Computed values

SrPtIr2O6 (strontium platinum iridium oxide) (Cmmm) was studied in r²SCAN, where its atomic volume equals 12 Å^3/atom.

Ag6Ge2O7 (P21) (+2% uniaxial strain along [001]) was studied in r2SCAN+D3(BJ), where its atomic volume equals 14 Å^3/atom. When unstrained Ag6Ge2O7 (P21) is measured, the volume is 14.50 Å³/atom (diffraction).

Within r²SCAN, WCl4 (tungsten chloride) (C2/m) is found to have an atomic volume of 25 Å^3/atom.

KLuFeS3 (Cm) was studied in r²SCAN, where its atomic volume equals 25 Å^3/atom.